Calculated properties

[r²SCAN+rVV10 and r²SCAN] Sc₂TeS₂ (space group Immm, no. 71): strongest Raman line = 184 cm-1, strongest Raman line percent of area = 77, strongest Raman line efficiency = 13000 ×10⁻⁹ per cm per sr, total Raman efficiency = 17000 ×10⁻⁹ per cm per sr, mean electronic permittivity = 8.85
[r²SCAN+rVV10 and r²SCAN] BaAu₂SnSe₃S (space group P1, no. 1): strongest Raman line = 196 cm-1, strongest Raman line percent of area = 43, strongest Raman line efficiency = 8600 ×10⁻⁹ per cm per sr, total Raman efficiency = 20000 ×10⁻⁹ per cm per sr, mean electronic permittivity = 7.13
[r²SCAN+rVV10 and r²SCAN] Ga₂Te₃ (space group I4₁md, no. 109): strongest Raman line = 132 cm-1, strongest Raman line percent of area = 73, strongest Raman line efficiency = 7500 ×10⁻⁹ per cm per sr, total Raman efficiency = 10000 ×10⁻⁹ per cm per sr, mean electronic permittivity = 7.23
[r²SCAN] elpasolite Cs2NaScF6 (space group Fm-3m): strongest Raman line = 233 cm-1, strongest Raman line percent of area = 43, strongest Raman line efficiency = 19 ×10⁻⁹ per cm per sr, total Raman efficiency = 44 ×10⁻⁹ per cm per sr, mean electronic permittivity = 2.29
[r²SCAN] delafossite CuAlO₂ (space group R-3m, no. 166): strongest Raman line = 773 cm-1, strongest Raman line percent of area = 82, strongest Raman line efficiency = 130 ×10⁻⁹ per cm per sr, total Raman efficiency = 160 ×10⁻⁹ per cm per sr, mean electronic permittivity = 5.25 [experimental value: electronic permittivity 5.1 (single crystal, in the basal plane, fit to refractive-index dispersion from interference fringes)]
[r²SCAN] InAl₃As₄ (space group P-43m, no. 215): strongest Raman line = 213 cm-1, strongest Raman line percent of area = 32, strongest Raman line efficiency = 850 ×10⁻⁹ per cm per sr, total Raman efficiency = 2700 ×10⁻⁹ per cm per sr, mean electronic permittivity = 8.98
[r²SCAN] AlVO₄ (space group P6₃mc, no. 186): strongest Raman line = 1055 cm-1, strongest Raman line percent of area = 49, strongest Raman line efficiency = 130 ×10⁻⁹ per cm per sr, total Raman efficiency = 270 ×10⁻⁹ per cm per sr, mean electronic permittivity = 2.44
[r²SCAN+rVV10 and r²SCAN] AgAlSe₂ (space group P4₂/m, no. 84): strongest Raman line = 204 cm-1, strongest Raman line percent of area = 50, strongest Raman line efficiency = 980 ×10⁻⁹ per cm per sr, total Raman efficiency = 1900 ×10⁻⁹ per cm per sr, mean electronic permittivity = 4.68
[r²SCAN+rVV10 and r²SCAN] Sr(OH)2·H2O (space group Pmc21): strongest Raman line = 3757 cm-1, strongest Raman line percent of area = 25, strongest Raman line efficiency = 55 ×10⁻⁹ per cm per sr, total Raman efficiency = 220 ×10⁻⁹ per cm per sr, mean electronic permittivity = 2.61
[r²SCAN] BaDy₂PdO₅ (space group P4/mbm, no. 127): strongest Raman line = 704 cm-1, mean electronic permittivity = 5.10
[r²SCAN] Ba₂Lu₂O₅ (space group Ima2, no. 46): strongest Raman line = 615 cm-1, strongest Raman line percent of area = 19, strongest Raman line efficiency = 37 ×10⁻⁹ per cm per sr, total Raman efficiency = 190 ×10⁻⁹ per cm per sr, mean electronic permittivity = 3.79
[r²SCAN] Ba(N₃)₂ (space group P2₁/m, no. 11): strongest Raman line = 155 cm-1, strongest Raman line percent of area = 17, strongest Raman line efficiency = 250 ×10⁻⁹ per cm per sr, total Raman efficiency = 1500 ×10⁻⁹ per cm per sr, mean electronic permittivity = 2.93
[r²SCAN] kuksite (Pb₃Zn₃(TeO₆)(PO₄)₂): strongest Raman line = 85 cm-1, strongest Raman line percent of area = 21, strongest Raman line efficiency = 95 ×10⁻⁹ per cm per sr, total Raman efficiency = 450 ×10⁻⁹ per cm per sr, mean electronic permittivity = 3.71
[r²SCAN] SrB₂S₄ (space group P2₁/c, no. 14): strongest Raman line = 397 cm-1, strongest Raman line percent of area = 17, strongest Raman line efficiency = 110 ×10⁻⁹ per cm per sr, total Raman efficiency = 640 ×10⁻⁹ per cm per sr, mean electronic permittivity = 4.84
[r²SCAN] HfSnO₄ (space group I-4m2, no. 119): strongest Raman line = 539 cm-1, strongest Raman line percent of area = 25, strongest Raman line efficiency = 84 ×10⁻⁹ per cm per sr, total Raman efficiency = 330 ×10⁻⁹ per cm per sr, mean electronic permittivity = 3.81
[r²SCAN] Lu2O2S (space group P-3m1): strongest Raman line = 104 cm-1, strongest Raman line percent of area = 36, strongest Raman line efficiency = 100 ×10⁻⁹ per cm per sr, total Raman efficiency = 290 ×10⁻⁹ per cm per sr, mean electronic permittivity = 4.90